1. Rh5Pt in Cmmm: BEEF-vdW formation energy from the elements -0.01 eV per atom
2. interface between Ti3Ir and 3C-SiC(001): r2SCAN with HSE06 band edges (remark: this method failed its lab check) electron barrier height 0.23 eV, hole barrier height 1.99 eV
3. CdGaCl4 in P-1: HSE06 calculated Eg 3.69 eV
4. ZrCuSiAs-type LaZnAsO: HSE06 calculated Eg 1.31 eV [experimental value: band gap = 1.5 eV (tetragonal ZrCuSiAs-type, quoted from earlier work)]
5. TaVCu6Zn4 in I4/mmm, +1.2% [110]/[001] shear strain: MS-B86bl calculated Eg 0.00 eV
6. Sr3AsP in P21/c: r2SCAN+rVV10 RMS atomic displacement (Sr, a axis, 298 K) 0.105 Å, r.m.s. amplitude of vibration of strontium parallel to the b axis at 298 K 0.115 Å, u_rms of Sr along c at 298 K 0.115 Å, RMS atomic displacement (As, a axis, 298 K) 0.099 Å, r.m.s. amplitude of vibration of arsenic parallel to the b axis at 298 K 0.112 Å, u_rms of As along c at 298 K 0.109 Å
7. LiH2C5O4 in P-1, neutral C vacancy defect (Vac_C), Wyckoff position 2i (0.25, 0.43, 0.88), C-rich limit: r2SCAN E_f 1.51 eV
8. Cd(H2PO3)2·H2O in P-1, holes: r2SCAN + spin-orbit coupling thermopower S with 1e+18 carriers/cm³ at 300 K 703 μV K⁻¹, thermopower S with 1e+19 carriers/cm³ at 300 K 505 μV K⁻¹, thermopower S with 1e+20 carriers/cm³ at 300 K 308 μV K⁻¹, thermopower S with 1e+21 carriers/cm³ at 300 K 122 μV K⁻¹
9. Er4Pt3Ga in Pmm2: r2SCAN formation energy from the elements -1.25 eV per atom
10. TlCuPO4 in C2/c, 300 K: r2SCAN ω at 50% κph accumulation 51 1/cm, ω at 90% κph accumulation 316 1/cm
11. ScZrTaO6 in P42nm, holes: HSE06 + spin-orbit coupling thermopower S with 1e+18 carriers/cm³ at 900 K 717 μV K⁻¹, thermopower S with 1e+19 carriers/cm³ at 900 K 518 μV K⁻¹, thermopower S with 1e+20 carriers/cm³ at 900 K 322 μV K⁻¹, thermopower S with 1e+21 carriers/cm³ at 900 K 142 μV K⁻¹
12. ScMgAuZn in F-43m: r2SCAN imaginary part of the interband dielectric function at 0.5 eV 40, imaginary part of the interband dielectric function at 0.75 eV 57, imaginary part of the interband dielectric function at 1 eV 39, imaginary part of the interband dielectric function at 1.25 eV 27, imaginary part of the interband dielectric function at 1.5 eV 12, imaginary part of the interband dielectric function at 2 eV 7.7
13. GePo in P213: r2SCAN+rVV10 formation energy from the elements 0.11 eV per atom
14. Ca5MgWO6F6 in P1: r2SCAN volumetric mass density 4.11 g cm⁻³, energy above the convex hull of competing phases 77 meV per atom, crystal binding energy relative to isolated atoms 5.75 eV per atom
15. Cd4BeSe5 in I-4, F at the Se position (F_Se), 8g site at (0.09, 0.82, 0.78): r2SCAN+rVV10 with HSE06 band edges spectral width of the emission at T = 300 K (h⁺ capture, initial q = -1) 0.40 eV
16. Mg4RhPd3 in R-3m: r2SCAN partial DOS of Rh 4d states at EF per eV and Rh atom 0.23, partial DOS of Pd 4d states at EF per eV and Pd atom 0.10
17. Nb4CoSi in P4/mcc: r2SCAN ħω_p (intraband, unscreened) 2.69 eV, smallest principal value of unscreened ħω_p 2.51 eV, lowest plasmon energy 19.68 eV, solar-weighted absorptance of an optically thick sample 40 %, luminous transmittance T_lum for a 10 nm thin film 14 %, width of the hyperbolic region 0.00 eV
18. V3S5 in P-1: r2SCAN occupation n_3d per V atom 3.7, band center ε_3d − EF of occupied V states -2.50 eV, occupation n_3p per S atom 4.6, band center ε_3p − EF of occupied S states -3.58 eV
19. Mg2Si2AsP3 in C2, electrons: r2SCAN + spin-orbit coupling thermopower S with 1e+18 carriers/cm³ at 300 K -360 μV K⁻¹, thermopower S with 1e+19 carriers/cm³ at 300 K -174 μV K⁻¹, thermopower S with 1e+20 carriers/cm³ at 300 K -54 μV K⁻¹
20. BiGaTe in Cm: r2SCAN+rVV10 shifted to the HSE06 gap calculated absorption onset energy minus bandgap 0.14 eV, photon energy at which the direct absorption coefficient reaches 10 μm⁻¹ 2.21 eV, linear absorption coefficient (direct transitions, 589 nm) 6.5 per μm, ideal solar cell efficiency for a 0.5 μm thick absorber with direct absorption only 27.0 %
21. FeCrO4F in C2/c: HSE06 calculated Eg 3.23 eV
22. IrBi2 in C2/m: r2SCAN+rVV10 single-crystal elastic constant C11 59.3 GPa, single-crystal elastic constant C12 43.3 GPa, single-crystal elastic constant C13 27.0 GPa, single-crystal elastic constant C22 98.6 GPa, single-crystal elastic constant C23 50.5 GPa, single-crystal elastic constant C33 115 GPa
23. calcium monosulfide in P63/mmc: HSE06 calculated Eg 3.67 eV [experimental value: CaS (Fm-3m): band gap = 4.41 eV]
24. Lu4Se5S in Pm: PBEsol lowest q = 0 optical phonon frequency ν_opt (minus sign if imaginary) 41.59 1/cm, average electronic part of the relative permittivity 7.285, static refractive index n(0) averaged over directions 2.699